The measured electron affinity of cobalt is 64 kJ/mol. The electron affinity of nickel is 112 kJ/mol. Copper has an electron affinity of 119 kJ/mol. What is the electron affinity of zinc? It is zero or negative, since the atom doesn't bind an extra electron.